MoSSe in Pmn2_1; r2SCAN+rVV10; calculated band gap: 0.00 eV; vs experiment: MoSSe (Janus 1H monolayer, P3m1): optical gap 1.75 eV (monolayer, 77 K, photoluminescence)
ZnGeN2 in P2_1/c; r2SCAN shifted to the HSE06 gap; refractive index at 589 nm (at 19° from a): 2.28; refractive index at 589 nm (along b): 2.29; refractive index at 589 nm (at 20° from c): 2.30; vs experiment: ZnGeN2 (Pna21): refractive index 2.34 (film, at 632.8 nm, in the basal plane, TM guided mode, assumed to be n_y)
NpInHgI6 in P312; r2SCAN+U; magnetisation: 0.099 T
Ir8ReMn in P4/m, up-up-down spin configuration; BLYP (remark: doubtful); energy relative to the parallel start: 5.822 meV per Mn atom
Fr2CeCuCl6 in Fm-3m; r2SCAN+U; energy above hull: 33 meV/atom; density: 4.73 g/cm³
Y5Sn3 on 4H-SiC(0001); r2SCAN with HSE06 band edges (remark: this method failed its lab check); electron barrier: 1.80 eV; hole barrier: 1.33 eV
ordered Cu2ZnSi0.5Ge0.5S4 in Pm; PBEsol; transverse speed of sound in a polycrystal: 2.927 km/s; elastic Debye temperature: 373.2 K
Ni3Co4 in R3; r2SCAN+rVV10; width of the hyperbolic range of photon energy: 0.00 eV; chroma C*: 4; lightness L*: 83; redness a*: 4; yellowness b*: -1; least plasma energy over polarisations: 6.43 eV
CdK2SiO4 in Pca2_1; r2SCAN; mean electron mass: 0.48 m_e
K4CuNi3F12 in Im-3m; r2SCAN+U; electron density of states mass: 8.8 m_e; effective density of conduction states at 300 K: 6.6e+20 per cm³; distance to the next conduction band of its spin: 3.03 eV; distance to the conduction bottom of the other spin: 2.09 eV; hole mass: 5.2 m_e; hole density of states mass: 7.3 m_e
LiGeNbO5 in Pnma; r2SCAN; shear modulus: 50.6 GPa; Young's modulus: 131 GPa; Poisson ratio: 0.29; density: 4.28 g/cm³; hydrostatic bulk modulus: 102 GPa; universal anisotropy index: 0.51
YBO2Se in Cmc2_1; r2SCAN; volume: 19.4 Å³/atom
ZnBa2S3 in Pnma, 600 K; r2SCAN+rVV10; lattice thermal conductivity: 1.2 W/(m K); isotopically pure lattice thermal conductivity: 1.2 W/(m K); lattice thermal conductivity in 100 nm grains: 0.94 W/(m K); lattice thermal diffusivity: 0.75 mm²/s; isochoric heat capacity: 1.54 MJ/(m³ K); heat capacity weighted anharmonic linewidth percent of frequency: 4.8
Al2HgTe4 in I-4; r2SCAN (remark: signs depend on the cell's orientation); second-harmonic coefficient (d14): 74.4 pm/V; second-harmonic coefficient (d31): -15.6 pm/V
NbMg30CaO32 in P4/mmm; r2SCAN; electron mass (in the ab plane): 0.37 m_e; electron mass (along c): 0.38 m_e
IrTcCaSi2 in I-4m2, 193Ir Mössbauer spectrum; r2SCAN; isomer shift against Ir metal (Ir): 0.11 mm/s